Simulation summary

DFT (PBEsol) run on Y3ZnC (Cmcm) finished: calculated bandgap energy = 0.0 eV
DFT (r2SCAN) run on orthorhombic ordered Hf0.5Ti1.5N (Amm2, No. 38) finished: lowest zone-centre optic mode frequency (negative when imaginary) = 65.75 1/cm
DFT (r2SCAN) run on CaPdCd2 (Pnma) finished: volume = 22 A^3/atom
DFT (PBEsol) run on sphalerite zinc selenide finished: Voigt–Reuss–Hill shear modulus = 29.10 GPa, isotropic Young's modulus in the Voigt–Reuss–Hill (VRH) scheme = 76.07 GPa, elastic stiffness constant C11 = 90.04 GPa, elastic stiffness constant C12 = 53.43 GPa, elastic stiffness constant C44 = 39.71 GPa, Poisson's ratio (Hill) = 0.307 [observed: shear modulus 28.5 GPa (polycrystal), Young's modulus 70.3 GPa (polycrystal, CVD material), C11 89.5 GPa (zinc blende), C12 48.8 GPa (cubic ZnS structure), C44 44.05 GPa (cubic, single crystal, 298 K), Poisson's ratio 0.28 (sphalerite, CVD material)]
hybrid DFT (HSE06) run on monoclinic B2 H2 O7 P2 (C2, No. 5) finished: calculated smallest direct band-gap energy Eg,dir = 8.40 eV
DFT (PBE) run on cubic strontium monofluoride (SrF) (Fm-3m, No. 225) finished: volume = 22 A^3/atom
r²SCAN+rVV10 run on Lu2Se3 (C2/m) finished: E_f = -2.0 eV per atom
DFT (PBEsol) run on orthorhombic In1 Li1 O1 Te1 (Pmm2, No. 25), In-site Sn, 1 in 8 finished: electronic DOS in a window of about ±0.4 eV centered on the Fermi energy = 0.177 states/eV per atom
DFT (r2SCAN) run on monoclinic Ag2 In2 S5 Zn1 (Cm, No. 8) finished: calculated smallest direct band-gap energy Eg,dir = 0.60 eV
r²SCAN+D3 run on tetragonal Ga1 Pt2 Sb1 Zr2 (I-42d, No. 122), no spin finished: volume = 20 A^3/atom
hybrid DFT (HSE06) run on rhombohedral Br7 Ir3 Te1 (R3m, No. 160) finished: calculated smallest direct band-gap energy Eg,dir = 2.03 eV
DFT (PBEsol) run on trigonal Al1 N3 Sc1 Y1 (P3m1, No. 156), -3% biaxial strain in the (0001) plane finished: Voigt–Reuss–Hill shear modulus = 146.8 GPa, isotropic Young's modulus in the Voigt–Reuss–Hill (VRH) scheme = 366.8 GPa, elastic stiffness constant C11 = 442.3 GPa, elastic stiffness constant C12 = 163.8 GPa, elastic stiffness constant C13 = 118.6 GPa, elastic stiffness constant C33 = 506.4 GPa
r²SCAN+rVV10 run on rhombohedral Cl6 Pa1 Rb1 (R-3, No. 148) (remark: with a line 94% as strong at 137 cm⁻¹) finished: frequency of the most intense Raman mode in the 120–400 cm⁻¹ range = 341 1/cm
DFT (r2SCAN) run on rhombohedral F6 Mg2 Na1 Tl1 (R3, No. 146) (remark: without LO-TO splitting) finished: highest phonon wavenumber at q = 0 (without LO–TO splitting) = 481 1/cm
DFT (PBEsol) run on tetragonal diplatinum silicide (Pt2Si) (I4/mmm, No. 139), +2.25% uniaxial strain along [100] finished: room-temperature resistivity = 4 μΩ cm [observed: Pt2Si (I4/mmm): resistivity 35.2 μΩ cm (film, 295 K, four-point probe)]
r²SCAN+rVV10 run on tetragonal Ac1 Ag1 Bi2 (P4/nmm, No. 129) finished: lowest Drude plasma frequency in any crystal direction = 1.27 eV, max. eigenvalue of the ωp tensor = 5.60 eV, square root of the Fermi-surface average of v_F² = 8.40 10⁵ m/s, ρλ = 24.9 10⁻¹⁶ Ω m², minimum ρλ over the transport axes = 17.7 10⁻¹⁶ Ω m², ρλ figure of merit along the least favorable axis = 132.4 10⁻¹⁶ Ω m²
PET-OMAD-S (machine-learned potential) run on AuCu3-type YSn3 (Pm-3m) finished: Voigt–Reuss–Hill shear modulus = 9.10 GPa, isotropic Young's modulus in the Voigt–Reuss–Hill (VRH) scheme = 25.98 GPa, elastic stiffness constant C11 = 61.08 GPa, elastic stiffness constant C12 = 59.87 GPa, elastic stiffness constant C44 = 27.47 GPa, Poisson's ratio (Hill) = 0.428
DFT (PBEsol) run on rhombohedral C2 Ca1 Cd1 O6 (R-3, No. 148) finished: D_calc = 3.823 g/cm3, mean nearest-neighbor separation = 1.500 Å, cell parameter a = 4.987 Å, cell length c = 16.49 Å, average distance between Ca and its 6 nearest neighbours = 2.342 Å, average distance between Cd and its 6 nearest neighbours = 2.305 Å
DFT (r2SCAN) run on hexagonal Be1 Ir1 Lu1 (P6_3/mmc, No. 194) finished: D_calc = 12.55 g/cm3, energy relative to competing phases = 30 meV per atom, cohesive energy of the solid = 5.82 eV per atom, DOS at the Fermi level = 0.51 per eV per atom
DFT (PBEsol) run on Al2PN (P-4m2) finished: E_f = -0.8 eV per atom
PET-OMAD-S (machine-learned potential) run on hexagonal close-packed magnesium, +3% biaxial strain in the (10-10) plane finished: strain energy = 8.019 meV per atom, mean in-plane stress σ∥ (positive = tensile) = 1.919 GPa
DFT (PBEsol) run on Ba2Pd2H (Amm2) finished: E_f = -0.5 eV per atom
DFT (r2SCAN) run on tetragonal titanium dinitride (TiN2) (I4/mcm, No. 140) finished: E_f = -0.9 eV per atom
DFT (r2SCAN) run on L21 Rh2MnSb finished: maximum local moment m_max = 4.08 μB, magnetisation μ0M = 1.04 T, magnitude of the spin polarization at the Fermi level = 26 %